DFT results

| compound | symmetry | case | functional | remark | result | measured |
|---|---|---|---|---|---|---|
| BaWN3 | C2/m | - | r2SCAN+SOC | The undoped crystal's own electrons and holes change the coefficient by 10 μV/K or more up to 10¹⁸ per cm³ at 900 K, and the second set's often at heavier doping and lower temperature too. Those values hang on the gap, and on giving electrons and holes the same relaxation time. r2SCAN usually makes a gap too narrow. HSE06 gives these bands a gap of 2.02 eV | undoped Seebeck coefficient (900 K) 50 μV/K | - |
| K<sub>3</sub>BiSe<sub>3</sub> | P2<sub>1</sub>3 | 300 K | r2SCAN+rVV10 | - | frequency below which heat is carried (50%) 21 cm-1; frequency below which heat is carried (90%) 56 cm-1 | - |
| YV<sub>2</sub>Co<sub>2</sub> | I4/mmm | - | r2SCAN | doubtful: it includes the strain energy of another functional's geometry | energy of formation -0.07 eV per atom | - |
| CuAg3Zn2Si2S8 | P1 | - | r2SCAN | - | mean electron mass 0.23 electron masses | - |
| Hg3SSe2 | P3m1 | - | MACE-MPA-0 (machine-learned potential) | - | lowest optical phonon at the zone centre (negative if imaginary) 15.57 cm⁻¹ | - |
| Ca3InP3 | Pnma | - | r2SCAN | - | mean electron mass 0.36 electron masses | - |
| MgTi2O4 | Cmcm | - | SOGGA11 | - | density of states within about 0.4 eV of the Fermi level 0.427 states/eV per atom | - |
| LiSnAs | R-3m | - | PET-OMAD-S (machine-learned potential) | - | lowest optical phonon at the zone centre (negative if imaginary) 62.70 cm⁻¹ | - |
| Ba<sub>4</sub>TaAs<sub>4</sub> | P4<sub>2</sub>/nmc | - | HSE06 | - | calculated gap of one spin 1.59 eV | - |
| Fm-3m CaO(100)/Pbam Ca<sub>2</sub>SnO<sub>4</sub>(101) | - | - | r2SCAN+rVV10 with HSE06 band edges | - | valence offset (film less substrate) 1.03 eV; conduction offset (film less substrate) 1.87 eV | - |
| NdCu2BS4 | P3121 | - | HSE06 | 4f levels left out | calculated least direct gap 2.03 eV | - |
| Ti<sub>2</sub>Cu | I4/mmm | - | r2SCAN+rVV10 | - | elongation of the equilibrium shape 1; flatness of the equilibrium shape 1.1; share of the equilibrium shape on its main form of face 36 %; mean surface energy of the equilibrium shape 2.40 J/m²; formation energy of a 5 nm particle 0.166 eV per atom; sphericity of the equilibrium shape 0.96 | - |
| NbNiIr<sub>2</sub> | P4/mmm | - | r2SCAN | - | energy of formation -0.51 eV per atom | - |
| benzene (C<sub>6</sub>H<sub>6</sub>) | Pbca | - | rVV10 | - | hole mass (harmonic mean over directions) 2.381 m_e | - |
| HgIn<sub>4</sub>Te<sub>3</sub> | Pmn2<sub>1</sub> | - | r2SCAN+rVV10 | - | states at the Fermi level 0.006 per eV per atom | - |
| Y<sub>3</sub>CrAl<sub>3</sub>Si<sub>2</sub> | P-62m | - | r2SCAN | metallic, and in good metals electrons carry most of the heat | bulk over shear modulus 1.26; longitudinal sound speed 6.61 km/s; transverse sound speed 4.11 km/s; mean sound speed 4.53 km/s; Debye temperature 500 K; minimum lattice thermal conductivity 1.1 W/(m K) | - |
| CuAgMnSnSe<sub>4</sub> | I-4 | lattice parameters set to CuAgHgSnSe<sub>4</sub> values | PBEsol | - | density of states within about 0.2 eV of the Fermi level 0.192 states/eV per atom; spin polarisation near the Fermi level 13.36 %; largest spin moment on one atom 4.170 μB | - |
| C<sub>10</sub>H<sub>5</sub>F<sub>3</sub>N<sub>4</sub>S | P-1 | - | r2SCAN+rVV10 | - | shear modulus 7.1 GPa; Young's modulus 18.3 GPa; Poisson ratio 0.29; density 1.83 g/cm³; hydrostatic bulk modulus 13.4 GPa; universal anisotropy index 7.6 | - |
| CaAu<sub>8</sub>In<sub>3</sub> | R3m | - | r2SCAN | - | reflectance (450 nm) 56 %; reflectance (550 nm) 59 %; reflectance (633 nm) 65 %; reflectance (650 nm) 66 % | - |
| Rb<sub>2</sub>SiS<sub>3</sub> | C2/m | - | GW (G0W0 from r2SCAN) | - | calculated least direct gap 5.23 eV; quasiparticle weight at valence top 0.79; quasiparticle weight at conduction bottom 0.82; calculated band gap with spin-orbit coupling 5.14 eV; calculated least direct gap with spin-orbit coupling 5.23 eV | - |
| Nb<sub>14</sub>WRh | Cmmm | neutral antisite W on the Nb sublattice (site 4 of 6), pure-element reservoirs, 32-atom supercell | MACE-MPA-0 (machine-learned potential) | - | defect formation energy 0.27 eV | - |
| Eu<sub>2</sub>PI | R-3m | - | PBEsol | - | volume 29.3 Å³ per atom | volume = 32.98 Å³/atom (diffraction) |
| CrPd<sub>2</sub>Ni<sub>3</sub>P<sub>3</sub> | Amm2 | - | PBEsol | - | energy of mixing from PdNiP and CrNiP in the P-62m structure -16.17 meV/atom; Poisson's ratio (Hill average) 0.351; longitudinal speed of sound in a polycrystal 6.008 km/s; transverse speed of sound in a polycrystal 2.877 km/s; elastic Debye temperature 422.9 K | - |
| Fm-3m Cs<sub>2</sub>TeCl<sub>6</sub>(110)/I-42d CuGaS<sub>2</sub>(110) | - | - | r2SCAN+rVV10 with HSE06 band edges | - | valence offset (film less substrate) -1.99 eV; conduction offset (film less substrate) -0.983 eV | - |
| Sr4Ca2SnGeSe8 | C2/m | - | r2SCAN | - | mean electron mass 0.32 electron masses | - |
| BiSb<sub>3</sub>Te<sub>6</sub> | Cm | N-for-Te substitution, Wyckoff position 2a (0.77, 0, 0.59) | HSE06 | - | transition level above valence band (0/-1) 0.00 eV; transition level below conduction band (0/-1) 0.52 eV | - |
| VP<sub>2</sub>O<sub>7</sub> | P-1 | - | r2SCAN+U | - | hole mass (along a) 3.3 m_e; hole mass (at 3° from b) 14 m_e | - |
| In<sub>2</sub>GaBBi<sub>2</sub>Sb<sub>2</sub> | Pmm2 | - | PET-OMAD-S (machine-learned potential) | without LO-TO splitting | top optical phonon 498 cm⁻¹ | - |
| C<sub>7</sub>H<sub>3</sub>KN<sub>2</sub>O<sub>6</sub> | C2/c | - | r2SCAN+rVV10 | - | electron mass (at 3° from the normal to the ab plane) 1.9 m_e; electron mass (at 3° from a) 5.8 m_e | - |
| LaAg3Se3 | R-3 | - | r2SCAN+rVV10 | - | elastic constant (C15) 4.6 GPa | - |
| SrAg<sub>6</sub>Sn<sub>6</sub> | Immm | - | r2SCAN | - | interband ε2 (3 eV) 13; interband ε2 (5 eV) 3.6 | - |
| Ga5BP6 | Pmm2 | - | PET-OMAD-S+D3(BJ) (machine-learned potential) | - | lowest optical phonon at the zone centre (negative if imaginary) 68.82 cm⁻¹; mean lattice thermal conductivity at 300 K 33.93 W/(m K); mean lattice thermal conductivity at 300 K with a single isotope of each element 35.19 W/(m K) | - |